Simulation summary

When Co2 Sn1 Zr6 (space group Immm) is calculated with r2SCAN meta-GGA, the magnetisation is 0.12 T and the spin polarisation at Fermi level is 32 %.

When Ba2 O16 Te7 (space group C2) (temperature: 300) is calculated with Boltzmann equation in PET-MAD, on a structure that the potential relaxed and DFT didn't, the mean width of the phonons, as a share of their frequency, at 300 K by the Boltzmann equation in a learned potential is 11.34 %.

When F2 Fr5 Nb1 O4 (space group Amm2) is calculated with r2SCAN+rVV10 shifted to the HSE06 gap, the refractive index at long wavelengths is 1.73, the electronic permittivity is 2.99, the refractive index at 589 nm is 1.75, the birefringence at long wavelengths is 0.012, the birefringence at 589 nm is 0.013 and the Abbe number is 45.

We ran r2SCAN+rVV10 on cubic K$_2$S(110) on cubic InP(110) and found that its work of separation is 0.649 J/m², its shortest distance across is 2.58 Å and its interface dipole is -2.35 eV.

When Nb3FeB7 (space group Cmcm) is calculated with r2SCAN meta-GGA, the interband ε2 (3 eV) is 13 and the interband ε2 (5 eV) is 11.

We ran r2SCAN+rVV10 on Bi2 In1 Te3 (space group P2/m) and found that its volume is 33.4 Å³/atom.

We ran r2SCAN+rVV10 on Ag1 C4 N3 (space group Ima2) and found that its energy above hull is 525 meV/atom, its cohesive energy is 5.54 eV/atom and its density is 2.77 g/cm³.

We ran r2SCAN meta-GGA on Pt2 Sn3 Sr3 (space group Cmcm) and found that its electrons per atom (filled shells, Pt 5d) is 9.2, its band centre from the Fermi level (filled shells, Pt 5d) is -3.13 eV, its electrons per atom (filled shells, Sn 5s) is 1.6, its band centre from the Fermi level (filled shells, Sn 5s) is -7.24 eV, its electrons per atom (filled shells, Sn 5p) is 3.3 and its band centre from the Fermi level (filled shells, Sn 5p) is -2.22 eV.

When In1 Rh2 Ta1 (space group P4/mmm) is calculated with r2SCAN meta-GGA, the states at the Fermi level per eV per atom of its element (Rh 4d) is 0.42, the states at the Fermi level per eV per atom of its element (Ta 5d) is 1.17, the states at the Fermi level per eV per atom of its element (In 5s) is 0.018 and the states at the Fermi level per eV per atom of its element (In 5p) is 0.10.

When NaInTe2 (space group Ibam) is calculated with r2SCAN+rVV10, the calculated least direct gap is 1.15 eV.

When Al4 Cu1 Ir5 (space group P4/mmm) is calculated with r2SCAN meta-GGA, the volume is 13.3 Å³/atom.

We ran r2SCAN meta-GGA on half-Heusler ScPtSb (calculated at 600 K) and found that its frequency below which heat is carried (50%) is 53 cm-1 and its frequency below which heat is carried (90%) is 100 cm-1.

When Ge1 Mg2 O4 (space group Fd-3m) (uniaxially strained by -3% along [001]) is calculated with vdW-DF2, the volume is 10.6 Å³/atom. Experiment gives unstrained Ge1 Mg2 O4 (Fd-3m) a volume of 10.01 Å³/atom (diffraction).

We ran HSE06 hybrid DFT on At2 C1 Lu2 (space group P-3m1) and found that its calculated band gap is 0.60 eV.

When stannite CuZn$_2$GaSe$_4$ (space group I-42m) is calculated with derived from AMSET without the carriers' screening of phonons (r2SCAN's bands fitted to HSE06's, with spin-orbit coupling), and from the phonons' Boltzmann equation (r2SCAN), the peak figure of merit with holes at 600 K for the lattice scaled from 300 K is 0.18.

We ran HSE06+D3 on thiourea (CH4N2S) (space group Pnma) (remark: doubtful: the cell may not be fully relaxed) and found that its lattice constant c is 5.477 Å. Measurements on it find a = 7.657, b = 8.588, c = 5.485 Å (diffraction, on the paper's own axes).

We ran OFR2 on L12 TaCo3 (space group Pm-3m) and found that its formation energy is -0.24 eV/atom.

We ran r2SCAN+rVV10 on Ba5 S6 Sr1 (space group C2/m) and found that its shear modulus is 27.6 GPa, its Young's modulus is 69.4 GPa, its Poisson ratio is 0.26, its density is 4.22 g/cm³, its hydrostatic bulk modulus is 47.6 GPa and its universal anisotropy index is 0.90.

When Ce1 Na9 S12 Si4 (space group C2) is calculated with r2SCAN meta-GGA, the mean Bader basin volume (Na) is 9.5 Å³, the mean Bader basin volume (Ce) is 21.0 Å³, the mean Bader basin volume (Si) is 8.8 Å³ and the mean Bader basin volume (S) is 35.5 Å³.

When B1 La1 N2 (space group P-1) is calculated with r2SCAN meta-GGA, the rms displacement along one axis at 298 K (La) is 0.071 Å, the rms displacement along one axis at 298 K (B) is 0.071 Å and the rms displacement along one axis at 298 K (N) is 0.082 Å.

When the (001) surface of NaAu4In2 (space group I4/mmm) is calculated with r2SCAN meta-GGA, the surface energy is 0.55 J/m2.

When luzonite-type InGa$_3$N$_4$ (uniaxially strained by +2% along [110]) is calculated with r2SCAN+rVV10, the calculated band gap is 1.20 eV. As measured, InGa3N4 (alloy, P63mc) has a band gap of 2.55 eV (film, 105 nm, 295 K, optical transmission).

When Sc2PdIn (space group P4/mmm) is calculated with r2SCAN meta-GGA, the electrons per atom (filled shells, In 5p) is 2.7 and the band centre from the Fermi level (filled shells, In 5p) is -2.48 eV.

When Al1 In1 K2 Se4 (space group I-4) is calculated with r2SCAN + SOC, the valence spin splitting is 7 meV, the valence spin splitting coefficient α is 0.14 eV Å and the conduction spin splitting is 0.00 meV.